PBEsol predicts that a thin film exposing the (11-20) face of MgZnO2 (film thickness ~8 Å, {110}-oriented with respect to the parent cubic axes) has an ionization potential of 5.53 eV. PBEsol gives rhombohedral Sr2AsBr (space group R-3m) a volume of 32.1 Å³ per atom. PBE gives ZrO2 (space group P42/nmc) (at 2.5 GPa) a mean electron effective mass of 0.80 electron masses. HSE06 gives tetragonal In2AlP2As (space group I-4m2) (constrained to the In2GaP2As lattice) a calculated band gap of 1.74 eV. GLLB-SC gives antifluorite dilithium sulfide (space group Fm-3m) a hole mass (harmonic mean over directions) of 0.833 m_e. r2SCAN gives tetragonal Y3MgH4 (space group P4/mmm) a mass that the first step gives off as H2 of 1.37 %. PBEsol gives trigonal IrRhCu2 (space group P3m1) a resistivity at 300 K of 12.3 μΩ cm. Experimentally, bulk ScN (Fm-3m) has a band gap of 0.9 eV. PBEsol predicts that the (001) surface of rock-salt ScN (space group Fm-3m) (15.7 Å film) has a calculated band gap of 0.00 eV. r2SCAN+rVV10 predicts that monoclinic Cs2Sn2S5 (space group C2/c) has a calculated Kane energy of the transition across the least direct gap of 0.00 eV. HSE06 predicts that triclinic Pb2(HF2)(PF6)F2 (space group P-1) has a calculated band gap of 6.97 eV. When GeAs2 (Pbam) is measured, the band gap is 1.06 eV. HSE06 predicts that GeAs2 (space group Pnma) has a calculated least direct gap of 0.86 eV. PBEsol gives rhombohedral NiCu (space group R-3m) (constrained to the PtCu lattice) a mean Fermi velocity of 2.850 10⁵ m/s and a largest spin moment on one atom of 0.330 μB. PBEsol gives hexagonal Na2MgSn (space group P63/mmc) (biaxial ε_∥ = +1.5%, (0001) plane) (remark: doubtful: the gap is so narrow that the bands may be crossed or inverted) a calculated smallest direct gap of 0.063 eV. r2SCAN predicts that cubic Ti2Co3IrBe2 (space group Pn-3m) has a formation energy of -0.46 eV per atom. PBEsol, fully quasi-harmonic predicts that hexagonal NbOs3 (space group P63/mmc) has a mean linear thermal expansion at 300 K in the full quasi-harmonic approximation by PBEsol of 7.2 10⁻⁶/K. r2SCAN with spin-orbit coupling gives orthorhombic Sr2TaN3 (space group Cmc21) a spin splitting at the valence edge in r2SCAN of 31 meV, a spin splitting at the conduction edge in r2SCAN of 0.000 meV, a Rashba coefficient of the conduction edge in r2SCAN of 0.03 eV Å and a valley splitting of the valence edge in r2SCAN of 31 meV.